DFT results

crystal & symmetry & case & functional & result & experiment \\
\hline
La6AsP5 & C2/m & - & r²SCAN+rVV10 & energy above the hull (EAH) 2 meV per atom; cohesive energy per atom 5.67 eV atom⁻¹; density of states at the Fermi level 0.015 per eV per atom; bare Sommerfeld coefficient 0.5 mJ/(mol K²); mass per unit volume 5.26 g cm⁻³ & - \\
monoclinic Ti₆C₃S₂ & C2/m & +2% biaxial strain parallel to (100), zero out-of-plane strain & PBEsol+DMFT & electronic heat capacity coefficient 13.35 mJ/(mol K²) & - \\
orthorhombic RuAl₂ & Cmcm & - & GGA-PBEsol & lowest optical-branch frequency at the BZ center (negative for an imaginary mode) 121.3 cm⁻¹; average linear CTE at 300 K 9.335 ×10⁻⁶ K⁻¹; macroscopic Grüneisen parameter at 300 K 1.847; constant-pressure heat capacity at 300 K 66.96 J/(mol K); entropy (298.15 K) 71.01 J/(mol K) & RuAl2 (orthorhombic TiSi2 type, Fddd): heat capacity 62.01 J/(mol K) (ceramic, 300 K, laser flash) \\
orthorhombic Mg₃IrPd₂ & Cmmm & - & r²SCAN & energy above the hull (EAH) 2 meV per atom; cohesive energy per atom 4.03 eV atom⁻¹; density of states at the Fermi level 0.23 per eV per atom; bare Sommerfeld coefficient 3.24 mJ/(mol K²); mass per unit volume 8.66 g cm⁻³; formation energy E_f calculated with spin–orbit coupling (SOC) -0.604 eV atom⁻¹ & - \\
cubic Sc₄Cu₃Ag & Im3̄m & - & PET-OMAD-S (machine-learned potential) & average linear CTE at 300 K 14.42 ×10⁻⁶ K⁻¹; macroscopic Grüneisen parameter at 300 K 1.692; constant-pressure heat capacity at 300 K 195.28 J/(mol K); entropy (298.15 K) 302.88 J/(mol K) & - \\
tetragonal Mn₂Fe₂Co₂GaAl & P4̄m2 & - & r²SCAN & energy above the hull (EAH) 161 meV per atom; cohesive energy per atom 4.08 eV atom⁻¹; density of states at the Fermi level 0.59 per eV per atom; bare Sommerfeld coefficient 11.12 mJ/(mol K²); mass per unit volume 7.52 g cm⁻³ & - \\
cubic Nb₃Mo & Fm3̄m & - & r²SCAN+Gutzwiller & mass enhancement in the Gutzwiller approximation 1.03; Sommerfeld coefficient γ per formula unit in the Gutzwiller approximation 10.2 mJ/(mol K²); single-axis root-mean-square local moment of the most magnetic atom in the Gutzwiller approximation 1.71 μB & Nb0.75Mo0.25 (alloy, bcc, Im-3m): Sommerfeld coefficient 4.52 mJ/(mol K²) \\
monoclinic BeCuInSe₃ & Cm & - & GGA-PBEsol & lowest optical-branch frequency at the BZ center (negative for an imaginary mode) 55.52 cm⁻¹; average linear CTE at 300 K 7.362 ×10⁻⁶ K⁻¹; macroscopic Grüneisen parameter at 300 K 0.843; constant-pressure heat capacity at 300 K 136.98 J/(mol K); entropy (298.15 K) 204.00 J/(mol K) & - \\